At the r2SCAN+rVV10 level, rhombohedral SrZrP₂ (R-3m) shows a volume of 22.9 Å³/atom.
According to DFT-LDA, orthorhombic NbMnAs (Pnma) has a volume of 13.7 Å³/atom.
At the GGA-PBEsol level, CdAu5 (F-43m) shows a volume of 18.7 Å³/atom.
At the r2SCAN meta-GGA level, half-Heusler TiPtSn (F-43m) shows a volume of 19.8 Å³/atom. When it is measured, the volume is 19.48 Å³/atom (diffraction).